Computed values

| Crystal | Space group | System | Theory | Remark | Result | experiment |
|---|---|---|---|---|---|---|
| Zn3MgSe2Te2 | P3m1 | - | DFT (PBEsol) | - | elastic stiffness c13 31.25 GPa; elastic stiffness c33 101.2 GPa; elastic stiffness c44 13.76 GPa; ν_VRH 0.331; polycrystalline longitudinal sound velocity 3.897 km s⁻¹; transverse acoustic velocity vT in polycrystalline form 1.957 km s⁻¹ | - |
| AlRu5Y2Si2 | P4/mbm | - | r2SCAN meta-GGA | - | principal EFG component Vzz at the Si site -0.68 ×10²¹ V/m²; (Vxx − Vyy)/Vzz at the Si site 0.12 | - |
| ZnPt12Mn3 | P4/mmm | - | r2SCAN meta-GGA | - | absolute value of the spin moment μS at the Mn site (SOC included) 4.04 μ_B; total spin moment M_spin with spin–orbit coupling (SOC) 13.20 μB per formula unit | - |
| La5Ge3C | P63/mcm | - | r2SCAN meta-GGA | - | L* (CIELAB colour) 74; CIE 1976 a* coordinate -2; b* coordinate in CIELAB colour space 1; CIELAB chroma C* 3 | - |
| P-3c1 Mg4Nb2O9(0001) on P42/nmc ZrO2(001) | - | - | r2SCAN+rVV10 | - | work of separation W_sep 1.14 J/m^2; shortest interatomic distance across the interface 1.93 Å; interface dipole -1.77 eV | - |
| GaNiO3 | Pnma | - | r2SCAN+U | - | crystallographic density Dx 5.81 g/cm^3; energy above the lowest-energy combination of other phases 57 meV per atom; Fermi-level density of states 0.03 per eV per atom | - |
| AlIn3O6 | R-3 | - | HSE06 hybrid DFT | - | E_f -2.0 eV/atom | - |
| Rb3CoNO3Cl4 | Pnma | - | HSE06 hybrid DFT | - | ε_inf 2.39; refr. index 1.54; optical birefringence 0.042; sub-gap reflectivity R 0.046; high-frequency polarizability α∞ 22.4 Å³ per formula unit | - |
| P63/mmc Ti3SiC2(0001) on a Cmmm BiTi8O7(010) substrate | - | - | r2SCAN+rVV10 | - | work of separation W_sep 3.31 J/m^2; shortest interatomic distance across the interface 2.42 Å; work function of Ti3SiC2 minus that of BiTi8O7 1.70 eV | - |
| Ti5Co6Pd | Cmmm | - | r2SCAN meta-GGA | - | principal EFG component Vzz at the Pd site 1.14 ×10²¹ V/m²; (Vxx − Vyy)/Vzz at the Pd site 0.79; size of the Pd NMR quadrupolar coupling CQ 18.1 MHz; highest zero-field quadrupole resonance frequency of the Pd nuclei 4.97 MHz | - |
| As2Te2S | P-1 | T = 600 K | r2SCAN+rVV10 | - | cubic anharmonicity of the forces at classical thermal amplitudes as a percentage of the harmonic term 27; percentage contribution of four-phonon processes to the scattering of heat-carrying phonons 19; coherence contribution to lattice thermal conductivity in percent 18 | - |
| claudetite (As2O3) | - | - | r2SCAN+rVV10 and r2SCAN | - | ν of the strongest IR band 616 cm^-1; IIR of the strongest band 1077 km/mol; infrared intensity sum 3810 km/mol; highest polar LO phonon frequency 857 cm^-1 | - |
| C16H20O | P21 | - | r2SCAN+rVV10 | - | closest H–O contact distance 0.99 Å; closest C–H contact distance 1.08 Å; nearest-neighbour C–C distance 1.30 Å | - |
| trigonal BaSi2 | - | - | r2SCAN meta-GGA | - | atomic volume 26 Å^3/atom | volume = 25.20 Å³/atom (diffraction) |
| Mo2VCsO8 | P-3m1 | - | r2SCAN+U | - | computed smallest valence-to-conduction band separation at the same k-point 1.36 eV | - |
| C13H12N4O | P-1 | - | r2SCAN+rVV10 | - | closest C–H contact distance 1.08 Å; closest C–O contact distance 1.23 Å; closest C–N contact distance 1.29 Å; nearest-neighbour N–N distance 1.36 Å; nearest-neighbour C–C distance 1.39 Å | - |
| C26H20N6 | P-1 | - | r2SCAN+rVV10 shifted to the HSE06 gap | - | computed energy difference ΔE (absorption onset minus band gap) 0.03 eV; direct absorption onset at α = 10 μm⁻¹ 1.94 eV; α at 589 nm (direct transitions only) 2.8 per μm; photovoltaic efficiency limit of a 0.5 μm film from direct optical transitions 18.2 % | - |
| HgIn2S4 | Fd-3m | electrons | HSE06 + SOC | - | Seebeck coefficient α for a doping density of 1e+18/cm³ at 900 K -354 uV/K; Seebeck coefficient α for a doping density of 1e+19/cm³ at 900 K -172 uV/K | - |
| α-V2Mg2O7 | - | under uniaxial strain of -1% in the [010] direction | r2SCANh | - | computed band gap Eg 4.5 eV | - |
| R-3m RbErO2(10-14) on a Cmcm Ta3N5(001) substrate | - | - | r2SCAN+rVV10 | - | work of separation W_sep 1.56 J/m^2; shortest interatomic distance across the interface 1.96 Å; interface dipole -2.64 eV | - |
| W5Ta4Al | P4/mmm | - | LDA (VWN) | - | density of electronic states g(E) within roughly 0.2 eV on either side of the Fermi level 0.725 states/eV per atom | - |
| CaAlO4B | Ccc2 | (010)-oriented surface, O termination above Ca, from the bulk band edges | HSE06 hybrid DFT | - | surface electron affinity χ 0.8 eV | - |
| PaCdI2F6 | Cmmm | - | r2SCAN+rVV10 | - | atomic volume 23 Å^3/atom | - |
| Co9YLa2 | R-3m | - | r2SCAN meta-GGA | - | nearest-neighbour Co–Co distance 2.32 Å; closest Y–Co contact distance 2.95 Å; closest La–Co contact distance 3.00 Å | - |
| Hf3SSe4Te | P3m1 | under uniaxial strain of +1% in the [11-20] direction | HSE06+D3(BJ) | - | density of electronic states g(E) within roughly 0.2 eV on either side of the Fermi level 0.110 states/eV per atom; strain energy per atom 0.875 meV per atom; applied uniaxial stress (σ > 0 for tension) 1.152 GPa | - |
| BiLi5O5 | C2/m | - | r2SCAN meta-GGA | - | atomic volume 11 Å^3/atom | BiLi5O5 (Cm): volume = 10.52 Å³/atom (diffraction) |
| Ti4ScN5 | C2/m | - | r2SCAN with the coupling to phonons | - | Sommerfeld coefficient γ (r2SCAN, SOC-corrected where applicable) 13.38 mJ/(mol K²) | - |
| AlTa3C2 | P63/mmc | P = 16 GPa | SCAN | - | density of electronic states g(E) within roughly 0.4 eV on either side of the Fermi level 0.145 states/eV per atom | - |
| CdHg3S4 | P-43m | - | PET-MAD-S 1.6 (machine-learned potential) | - | wavenumber of the lowest-lying optical phonon at the Brillouin zone centre (negative if imaginary) 12.88 cm^-1 | - |
| Al3Ga2La | C2/m | - | r2SCAN meta-GGA | - | DOS at EF 0.37 per eV per atom | - |
| Zn3Cd2Mg3O8 | Cm | - | SevenNet-0 (machine-learned potential) | without LO-TO splitting | highest phonon wavenumber at q = 0 (without LO–TO splitting) 573 cm^-1 | - |
| Pnma HfSi(110) on a Fm-3m MnSe(100) substrate | - | - | r2SCAN+rVV10 | this method failed a lab check: work of separation | work of separation W_sep 1.07 J/m^2 | - |